Calculated properties

Formula  Symmetry  Case  experiment  Theory  Remark  Result
trigonal Eu2 O2 Se1  #164  -  a = 3.902 Å (single crystal, 100 K, single-crystal X-ray diffraction)  PBEsol  -  density ρ 7.656 g/cm^3; ⟨d$_{NN}$⟩ 2.446 angstrom; lattice parameter a 3.870 angstrom; cell parameter along the c axis 6.938 angstrom; mean Se-site bond distance (CN = 6) 3.016 angstrom
orthorhombic Ge1 N1 V3  #63  -  -  r2SCAN  -  bulk modulus B$_{0}$ 210 GPa
monoclinic As3 N1 Sn2 Zn2  #5  point defect V$_{\mathrm{N}}$  -  HSE06  further charges may be stable  transition level ε(0/+) measured from the VBM 0.28 eV; transition level ε(0/+) measured down from the CBM 0.00 eV
orthorhombic Ca1 Cu1 O2  #65  point defect V$_{\mathrm{Ca}}$[0], relative to the pure elements, supercell of 32 atoms  -  BEEF-vdW  doubtful: it includes the strain energy of another functional's geometry  ΔE$_{f}$ 7.2 eV